DFT-r2SCAN run on VCdO3Cl [No. 62] (remark: without LO-TO splitting) finished: top zone-centre optical mode = 1044 cm⁻¹
DFT-r2SCAN run on Zr2Se [No. 129] finished: volume per atom = 22 Å^3/atom; vs measured: Zr2Se (Pnnm): volume 19.91 Å³/atom (diffraction)
DFT-r2SCAN run on orthorhombic TiCaO3 [No. 62], (001) surface plane, outermost layer 2 O, subsurface O finished: surface formation energy = 1.2 J m⁻²
DFT-r2SCAN run on TaAlPb2O6 [No. 123], P4/mmm ordering, 67% unlike pairs finished: volume per atom = 12 Å^3/atom
DFT-r2SCAN run on AlCoIrTi [No. 216], in the HfIrCoAl lattice finished: lowest zone-center optical phonon frequency (negative if imaginary) = 153.2 cm⁻¹
rVV10 run on HgCN2 [No. 14], +3% (010) biaxial strain, out-of-plane dimension fixed finished: lowest zone-center optical phonon frequency (negative if imaginary) = 30.43 cm⁻¹
DFT-r2SCAN run on K as an interstitial at the interface of SiO2 on 4H-SiC(0001), 1.74×10¹⁴ per cm² (remark: a lone dopant may differ; an idealized interface; this method failed its lab check) finished: E_interface − E_bulk(4H-SiC) of the dopant = -11.89 eV
r²SCAN+rVV10 run on Pm-3m HfRu(110) on R-3m RbNdO2(10-14) finished: smallest cross-interface atomic separation = 2.03 Å, dipole potential step across the interface = 3.33 eV